L-Mg2NF; r2SCAN; mean atomic volume V_at (T = 300 K) 11.11 Å³ per atom; mass density at room temperature 3.05 g/cm3; static bulk modulus 106 GPa; B(0 K) 103 GPa; B(300 K) 102 GPa; Cp at room temperature 78.8 J/(mol K) [expt.: volume = 11.00 Å³/atom (diffraction), density = 3.07 g/cm³ (tetragonal, X-ray density, powder X-ray diffraction)]
amorphous Zr0.68Hf0.16Y0.16O1.92; r²SCAN+rVV10 (remark: a learned potential made the glass); phonon entropy at room temperature 2.33 k_B per atom; ZPE 66.8 meV atom⁻¹
IrRhCdGa [F-43m, #216]; PBEsol+DMFT; Sommerfeld constant 3.040 mJ/(mol K²)
Sc3Ru4Al [Pmmm]; r2SCAN; E above hull 11 meV atom⁻¹; cohesive energy (E_coh) 5.69 eV atom⁻¹; density of states at the Fermi level 0.79 per eV per atom; unenhanced Sommerfeld coefficient γ 14.96 mJ/(mol K²); volumetric mass density 7.57 g/cm3
Sn2Te5 [C2/m, #12]; r²SCAN+rVV10; vibrational entropy S_vib at T = 50 K 83.3 J/(mol K); vibrational entropy S_vib at T = 100 K 172.9 J/(mol K); vibrational entropy S_vib at T = 200 K 284.2 J/(mol K); vibrational entropy S_vib at T = 298 K 351.4 J/(mol K); vibrational entropy S_vib at T = 600 K 472.5 J/(mol K); vibrational entropy S_vib at T = 1000 K 561.4 J/(mol K)
Ba2InO3Cl [P4/nmm, #129]; r2SCAN; vibrational entropy S_vib at T = 50 K 24.5 J/(mol K); vibrational entropy S_vib at T = 100 K 75.6 J/(mol K); vibrational entropy S_vib at T = 200 K 158.9 J/(mol K); vibrational entropy S_vib at T = 298 K 218.4 J/(mol K); vibrational entropy S_vib at T = 600 K 332.5 J/(mol K); vibrational entropy S_vib at T = 1000 K 420.0 J/(mol K)
Sc2Co2In [Cmmm]; r2SCAN; E above hull 52 meV atom⁻¹; cohesive energy (E_coh) 4.32 eV atom⁻¹; density of states at the Fermi level 0.41 per eV per atom; unenhanced Sommerfeld coefficient γ 4.85 mJ/(mol K²); volumetric mass density 6.08 g/cm3
Ta2PtSe2S4 [C2/m]; r²SCAN+rVV10; E above hull 36 meV atom⁻¹; cohesive energy (E_coh) 5.42 eV atom⁻¹; density of states at the Fermi level 0.12 per eV per atom; unenhanced Sommerfeld coefficient γ 2.52 mJ/(mol K²); volumetric mass density 7.64 g/cm3; ΔE_f with SOC -0.908 eV atom⁻¹